Formula, Symmetry, System, Functional, Remark, Result, measured
kesterite-type Cu2ZnGeSe4, -, on the r2SCAN structure, r²SCAN0, -, computed E_g^dir 1.88 eV, "band gap 1.38 eV (powder, diffuse reflectance)"
chalcopyrite CuGaTe2, -, -, r²SCAN+rVV10, -, "ratio of bulk modulus to shear modulus 2.04; compressional wave velocity 3.99 km s⁻¹; transverse speed of sound 2.17 km s⁻¹; average acoustic velocity 2.42 km s⁻¹; Debye temperature T_D 241 K; κ_ph,min 0.52 W/mK", "longitudinal speed of sound 3.985 km/s (polycrystal, ultrasonic pulse-echo), transverse speed of sound 2.072 km/s, mean speed of sound 2.312 km/s (Debye average of the speeds of sound), Debye temperature 226.2 K (extrapolated to 0 K)"
MgWFe4, "F-43m, cubic", -, r2SCAN meta-GGA, "metallic, and in good metals electrons carry most of the heat", "ratio of bulk modulus to shear modulus 1.58; compressional wave velocity 5.56 km s⁻¹; transverse speed of sound 3.26 km s⁻¹; average acoustic velocity 3.61 km s⁻¹; Debye temperature T_D 456 K; κ_ph,min 1.2 W/mK", -
Ca12Cr11TaO48, "C222, orthorhombic", -, r²SCANh, the magnetic order is undecided, maximum atomic magnetic moment μ_max 0.21 Bohr magnetons; μ_0M_s 0.01 T, -
Ba2La2O5, Pnma, -, HSE06 hybrid DFT, -, net magnetic moment μ 0.0 μB/atom, -
Ce4N2Se3, C2/c, at 300 K, r2SCAN meta-GGA, -, percentage ratio of third-order to harmonic forces under classical thermal sampling 15; percentage share of four-phonon interactions in the scattering of heat-conducting phonons 9; off-diagonal contribution to lattice thermal conductivity in percent 7, -
Ba2NiAgZn6, "Fm-3m, cubic", -, r2SCAN meta-GGA, -, highest Zn NQR frequency 9.61 MHz, -
Li2MgBr4, "Cmmm, orthorhombic", -, r2SCAN meta-GGA, -, average on-site harmonic force constant for lithium 18 N/m; average on-site harmonic force constant for magnesium 76 N/m; average on-site harmonic force constant for bromine 54 N/m, -
amorphous SbTe (atomic ratio Sb:Te = 44:56), -, -, r²SCAN+rVV10, a learned potential made the glass, mass density (ρ) 5.90 g cm⁻³, -
Cd5HgS3Te3, Cm, +1.6% biaxial strain in the (001) plane, GGA-PBEsol, doubtful: the gap is so narrow that the bands may be inverted, conduction-band effective mass 0.05 m_e, -
Cu3HgZn2GaSiTe8, "P2, monoclinic", -, strained cells' stresses (r²SCAN), -, longitudinal modulus used as AMSET input 85 GPa, -
HoRu2B2, "Fddd, orthorhombic", -, r2SCAN meta-GGA, -, G 58 GPa; modulus of elasticity 158 GPa, -
Zr2Co2Ga, "Immm, orthorhombic", -, r2SCAN meta-GGA, -, resistivity–mean free path product along the worst axis 20.5 ×10⁻¹⁶ Ω m²; current spin polarisation P 30 %, -
Ca2MnN2, C2/m, -, r2SCAN meta-GGA, -, heat of formation -0.9 eV per atom, -
Ca3Pd2, P4/mbm, -, r2SCAN meta-GGA, -, N(E) within ~0.4 eV of E_F 0.421 states/eV per atom, -
Y2PdTe, "R3m, rhombohedral", -, r²SCAN+rVV10, -, heat of formation -1.2 eV per atom, -
HfPd12In3, "P4/mmm, tetragonal", -, r2SCAN meta-GGA, -, G 51.8 GPa; modulus of elasticity 141 GPa; Poisson ratio 0.36; calculated density 11.7 g cm⁻³; incompressibility K 166 GPa; universal anisotropic index 1.6, -
Sc5Co2Bi, "I4/mcm, tetragonal", -, r2SCAN meta-GGA, -, V_zz at the Co nucleus 4.58 ×10²¹ V/m²; quadrupole asymmetry parameter for cobalt 0.06; Co NQCC (absolute value) 46.5 MHz; highest Co NQR frequency 9.96 MHz; V_zz at the Bi nucleus 14.3 ×10²¹ V/m²; quadrupole asymmetry parameter for bismuth 0.50, -
W(PO4)F, "C2/c, monoclinic", at 300 K, r²SCAN+U, -, median mean free path of heat-carrying phonons 14 nm; median group velocity v_g of the heat carriers 2.4 km s⁻¹; median lifetime of heat-carrying phonons 6.3 ps, -
Rb2KAg3Bi2, "R-3m, rhombohedral", -, HSE06 hybrid DFT, -, computed min. direct gap 1.841 eV, -
Hf4MnZn3, "P4/mmm, tetragonal", -, r2SCAN meta-GGA, -, interband contribution to ε_2 at 0.5 eV 41; interband contribution to ε_2 at 0.75 eV 25; interband contribution to ε_2 at 1 eV 21; interband contribution to ε_2 at 1.25 eV 24; interband contribution to ε_2 at 1.5 eV 20; interband contribution to ε_2 at 2 eV 27, -
TaIrSi, "F-43m, cubic", -1.5% biaxial strain in the (001) plane, DD-r²SCANH, -, computed min. direct gap 1.873 eV, -
ordered SnSe0.5S0.5, "Pmn21, orthorhombic", -, r2SCAN meta-GGA, -, n (E ∥ a) 3.855; refractive index for light polarized along the b axis 3.680; index of refraction for c-polarized light 3.590, -
CeCuSn, "P63mc, hexagonal", -, r2SCAN meta-GGA, -, unscreened plasma frequency 0.58 eV; √⟨v_F²⟩ 2.63 ×10⁵ m/s; resistivity–mean free path product (ρλ) 443 ×10⁻¹⁶ Ω m²; minimum plasma frequency 0.39 eV; ħω_p (max) 0.65 eV; product of resistivity and electron mean free path along the most favourable axis 376 ×10⁻¹⁶ Ω m², -
Nb14FePt, "P4/mmm, tetragonal", "neutral missing niobium atom (site 3 of 5), 32-atom cell", BEEF-vdW, -, N(E) within ~0.4 eV of E_F 0.894 states/eV per atom, -
NaYb(CO3)F2, "Pnma, orthorhombic", -, r2SCAN meta-GGA, -, C–O nearest-neighbor distance 1.26 angstrom; Yb–F nearest-neighbor distance 2.19 angstrom; Na–F nearest-neighbor distance 2.32 angstrom, -
Cs2Hg2CrBr4, "I4/mmm, tetragonal", -, r²SCAN+rVV10, -, valence-band separation E_v1 − E_v2 within the VBM spin channel 0.39 eV, -
C10H16O, "P21, monoclinic", -, r²SCAN+rVV10 shifted to the HSE06 gap, -, RI (long-wavelength limit) 1.61; electronic part of the relative permittivity (ε_el) 2.59; refractive index at a wavelength of 589 nm 1.62; birefringence in the long-wavelength limit 0.026; 589 nm birefringence 0.028; Abbe number 67, -
Zr6MoIr5, Cmmm, -, r2SCAN meta-GGA, -, Zr–Ir nearest-neighbor distance 2.84 angstrom; Zr–Mo nearest-neighbor distance 2.85 angstrom, -
C12H8CuN4O2, "P21, monoclinic", -, r²SCAN+rVV10, -, V_zz at the Cu nucleus -14.7 ×10²¹ V/m²; quadrupole asymmetry parameter for copper 0.13; Cu NQCC (absolute value) 78.4 MHz; highest Cu NQR frequency 39.3 MHz, -
Ca3Ni2Al7, R-3m, -, r2SCAN meta-GGA, -, "abs. cross section per particle volume (small sphere in water, 400–700 nm) 17 μm²/μm³; abs. cross section per particle volume (small sphere in water, 700–1350 nm) 6.2 μm²/μm³", -
SrSnTeO6, "P312, trigonal", "(0001)-oriented surface, terminated by half a plane of Sr over 3 O", r2SCAN meta-GGA, -, E_surf 0.9 J/m^2, -